DFT results

| Crystal | Symmetry | Case | Method | Atomic volume [Å3/atom] | experiment |
|---|---|---|---|---|---|
| Ta3Nb2Mo | No. 11 | - | DFT (r2SCAN) | 17.6 | - |
| Cu2MgBr4 | I-42m | - | hybrid DFT (HSE06) | 27.4 | - |
| Hf4PtAg | No. 123 | - | MACE-MPA-0 (machine-learned potential) | 20.0 | - |
| CoPtNi2Si5 | No. 44 | - | DFT-PBEsol | 13.2 | - |
| Cs2SrPb2Se4 | C2/m | - | DFT-PBEsol | 35.3 | - |
| Gd3CuO6 | No. 206 | - | r²SCAN+U | 14.3 | - |
| Nb2CBi2 | No. 166 | - | r²SCAN+rVV10 | 20.8 | - |
| FrHgCmSe3 | No. 63 | - | r²SCAN+rVV10 | 32.4 | - |
| CaIrZnSn | No. 12 | - | DFT (r2SCAN) | 21.1 | - |
| RaThHg2Tl2 | No. 187 | - | DFT-PBEsol | 30.4 | - |
| Ba2NiLi | R3m | - | DFT (LDA) | 31.7 | - |
| ZnAu | R-3m | 2 + 2 superlattice | r²SCAN+SOC | 16.0 | ZnAu (Pm-3m): volume 15.48 Å³/atom (diffraction) |
| cubic BaZrO3 | - | - | HSEsol | 14.4 | volume 14.73 Å³/atom (diffraction) |
| Ba2Pt6SiAs | No. 166 | - | DFT (r2SCAN) | 21.3 | - |
| BaMg2SbBi | No. 8 | - | PET-OMAD-S (machine-learned potential) | 32.5 | - |
| Y4Ir3Pd | No. 123 | - | DFT (r2SCAN) | 20.3 | - |
| Pd4Ge4SeS3 | No. 1 | - | DFT-PBEsol | 17.2 | - |
| CaMg4Ag2 | No. 136 | - | DFT (r2SCAN) | 22.7 | - |
| Sc6Si | No. 12 | - | DFT (r2SCAN) | 23.2 | - |
| BaCaMg2In2 | P-3m1 | - | DFT (r2SCAN) | 31.3 | - |
| Na19Ag4InGe8Se28 | No. 2 | - | HSEsol | 25.4 | - |
| PbGe7 | I-42m | - | GFN1-xTB (tight binding) | 26.1 | - |
| Gd2S3-type Y2O3 | No. 62 | uniaxial [010] strain of -2% | hybrid DFT (HSE06) | 12.6 | unstrained Y2O3 (Ia-3): volume 15.07 Å³/atom (298 K, diffraction) |
| ScPd6In8 | No. 148 | - | DFT (r2SCAN) | 20.0 | - |
| K3Mo10O30 | No. 12 | - | B3LYP | 15.0 | volume 14.08 Å³/atom (diffraction) |
| ordered WSi0.5Ge0.5 | No. 10 | - | r²SCAN+SOC | 14.9 | - |
| Mo9Se11 | No. 176 | - | DFT (r2SCAN) | 24.1 | volume 23.29 Å³/atom (293 K, diffraction) |
| HfRu2Cd | No. 123 | - | DFT (LDA) | 15.6 | - |
| Sc2Pt3Si5 | Cmc21 | - | DFT (r2SCAN) | 15.8 | - |
| Nb2Mo5 | No. 12 | (001) in-plane biaxial strain of -1.5% | DFT (r2SCAN) | 15.9 | - |
| CaEu2IrO6 | No. 14 | - | DFT (r2SCAN) | 13.2 | - |
| Rh2TaGa | No. 225 | - | DFT (r2SCAN) | 14.9 | - |